{"compound": "double perovskite Ba2CoWO6", "method": "DFT-PBEsol", "spin moment per Co atom [Bohr magnetons]": 2.50, "experimental value": "ordered moment = 2 μB (cubic double perovskite, rock-salt ordered, powder, for Co, 2 K, neutron diffraction)"}
{"compound": "Heusler Co2MnSn", "method": "BLYP", "spin moment per Co atom [Bohr magnetons]": 0.99, "spin moment per Mn atom [Bohr magnetons]": 3.20, "experimental value": "ordered moment = 0.75 μB (L2_1, for Co), ordered moment = 3.6 μB (L2_1, for Mn)"}
{"compound": "cubic Co2TiGa intermetallic", "space_group": "Fm-3m", "method": "B3LYP", "spin moment per Co atom [Bohr magnetons]": 1.50}